Calculated properties

* KAuO [I4/mmm]: DFT (r2SCAN) calculated direct band gap with SOC 2.00 eV
* Ag<sub>2</sub>HgICl<sub>3</sub> [Cm, monoclinic]: r2SCAN+rVV10 calculated direct band gap with SOC 1.31 eV
* Tl3Sb2AsTe6 [C2/m]: r2SCAN+rVV10 calculated direct band gap with SOC 0.05 eV
* imiterite (Ag2HgS2) [P21/c]: DFT (r2SCAN) calculated direct band gap with SOC 0.88 eV
* CsYHgSe<sub>3</sub> [Cmcm, orthorhombic]: r2SCAN+rVV10 calculated direct band gap with SOC 1.76 eV [observed: optical gap = 2.54 eV (orthorhombic, single crystal, (001) face)]
* Tl4V2O7 [P-3m1]: DFT (r2SCAN) calculated direct band gap with SOC 2.50 eV
* K<sub>2</sub>AuSbCl<sub>6</sub> [P1, triclinic]: r2SCAN+rVV10 calculated direct band gap with SOC 3.19 eV
* Cs<sub>4</sub>AuSb [C2/c, monoclinic]: DFT (r2SCAN) calculated direct band gap with SOC 0.78 eV
* TlIn2PaBr8 [P2/m]: r2SCAN+rVV10 calculated direct band gap with SOC 0.48 eV
* BiGaTeO<sub>6</sub> [P-31c, trigonal]: DFT (r2SCAN) calculated direct band gap with SOC 2.65 eV [observed: BiGaTeO6 (P312): band gap = 3.49 eV (298 K, UV-vis diffuse reflectance)]
* Ra<sub>3</sub>Si<sub>4</sub>P<sub>6</sub> [P2<sub>1</sub>/m, monoclinic]: r2SCAN+rVV10 calculated direct band gap with SOC 0.81 eV
* AuP<sub>10</sub> [P-1, triclinic]: r2SCAN+rVV10 calculated direct band gap with SOC 1.12 eV